Calculated properties

At the r²SCAN+rVV10 level, fluorite-type CuAl2 [No. 225] shows a volume of 15.6 Å³/atom. Measurements on CuAl2 (I4/mcm) find a volume of 14.96 Å³/atom (diffraction).

At the hybrid DFT (HSE06) level, α-ZnP2 [No. 96] shows a theoretical least direct gap of 2.27 eV. In experiments on it, the smallest direct gap is 2.46 eV (optical spectra).

At the r²SCAN+rVV10 level, PdSe2 [C2/c] shows a density of 7.16 g/cm³, an energy above competing phases of -47 meV/atom, a cohesive energy of 3.61 eV/atom and a states at Fermi level of 0.04 per eV per atom. In the lab, PdSe2 (distorted pyrite-type orthorhombic, Pbca) shows a density of 6.77 g/cm³.

At the DFT (LDA) level, ordered Mg0.5Hg0.5S [No. 115] shows a hole mass (harmonic mean over directions) of 0.329 m_e.

At the G0W0 from r²SCAN level, alpha-Hg3S2Cl2 (start: r²SCAN) shows a least direct gap by G0W0 from r2SCAN of 3.59 eV and an excess of the least direct gap over the band gap by G0W0 from r2SCAN of 0.00 eV. Experimentally, it has an optical gap of 3.2 eV.

At the DFT (r2SCAN) level, AgAlP2S6 [No. 5] shows a hole mass in the heaviest direction of 2.79 mₑ, a holes' distance to the next band at their edge of 0.50 eV, an electrons' least distance to the next band, among the states near their edge of 0.92 eV, a holes' least distance to the next band, among the states near their edge of 0.37 eV, a hole mass in the lightest direction within the layers in r2SCAN of 0.52 mₑ and a ratio of the heaviest to the lightest hole mass within the layers in r2SCAN of 2.7.

According to DFT-PBE, CsTlLuF5 [No. 20] has a volume of 20.7 Å³/atom.

At the DFT (r2SCAN) level, LiTi3In2 [P2/m] shows a magnetic moment of 0.00 μB/atom.

According to DFT-PBEsol, Ni3Si [No. 221] (under 6 GPa pressure) (remark: doubtful) has a resistivity at 300 K of 33.0 μΩ cm. As measured, Ni3Si (Pm-3m) at ambient pressure has a resistivity of 93 μΩ cm (293 K).

According to DFT (r2SCAN), BiOBr [No. 62] has a density of 7.52 g/cm³ and a cohesive energy of 3.29 eV/atom. Experimentally, BiOBr (tetragonal, P4/nmm) has a density of 8.08 g/cm³ (298 K).

At the Stillinger-Weber (force field) level, CdTe ((110) plane strained biaxially by +1%) shows an energy relative to the unstrained cell of 1.175 meV/atom and a mean in-plane stress, positive in tension of 0.541 GPa.

According to VASP (HSE06 on PBE+U geometries), Ga25In11N36:Ba (30 nm thick) has a level above the valence edge of 1.118 eV, a barrier to electron capture of 0.180 eV, a log10 of the SRH lifetime of -7.81 s and a log10 of the internal quantum efficiency at 10 A/cm² of 0.732 %.

According to r²SCAN+rVV10, CdSiP2 [No. 122] has a theoretical band gap of 1.53 eV. As measured, it has a band gap of 2.2 eV.

According to DFT (r2SCAN), Tc2Be [I4/mcm] has an energy above competing phases of -78 meV/atom and a states at Fermi level of 0.53 per eV per atom.

At the DFT (LDA) level, ε-FeSi [No. 198] shows a lowest optical phonon at the zone centre (negative if imaginary) of 219.2 cm⁻¹.

According to DFT-PBEsol, ordered BeSe0.25S0.75 [No. 215] has a volume of 14.8 Å³/atom.

At the DFT-PBE level, fluorite-type CoSi2 [Fm-3m] shows a lowest optical phonon at the zone centre (negative if imaginary) of 324.0 cm⁻¹.

At the DFT (r2SCAN) level, Mo2TaC2N [P-3m1] shows an elastic constant C33 of 503.7 GPa, an elastic constant C44 of 127.4 GPa, a Drude plasma energy (mean over directions) of 5.951 eV, a Drude plasma energy (in the basal plane) of 6.643 eV, a Drude plasma energy (along c) of 4.239 eV and a resistivity times mean free path, ρλ (mean over directions) of 7.992 10⁻¹⁶ Ω m².

At the DFT-PBE level, Ga2BP3 [No. 156] shows an electron effective mass of 0.25 m_e.

According to DFT (r2SCAN), SrAuGe [No. 187] (treated as non-magnetic) has a shear modulus of 27 GPa and a Young's modulus of 70 GPa.

According to DFT (r2SCAN), RbMnSb [No. 129] has a density-of-states mass of the electrons of 1.27 mₑ, an electron mass in the lightest direction of 0.82 mₑ, an electron mass in the heaviest direction of 1.09 mₑ, an electrons' distance to the next band at their edge of 0.07 eV, a density-of-states mass of the holes of 2.73 mₑ and a hole mass in the lightest direction of 0.62 mₑ.

According to PET-OMAD-S (machine-learned potential), AlB2-type NbB2 (under 2 GPa pressure) has an elastic constant C44 of 224.5 GPa, a Poisson's ratio (Hill average) of 0.206, a longitudinal speed of sound in a polycrystal of 8.508 km/s, a transverse speed of sound in a polycrystal of 5.180 km/s and an elastic Debye temperature of 817.9 K. Experimentally, NbB2 (P6/mmm) at ambient pressure has a Debye temperature of 846 K (polycrystal, calorimetric, low-temperature specific heat).

At the PW91 level, fcc Ca [Fm-3m] (+3% shear strain between [001] and [110]) shows a theoretical band gap of 0.00 eV. When unstrained Ca (fcc, Fm-3m) is measured, the band gap is 0 eV (a metal, no gap).

At the DFT (r2SCAN) level, CsNaSrI4 [No. 74] shows a formation energy of -1.71 eV/atom.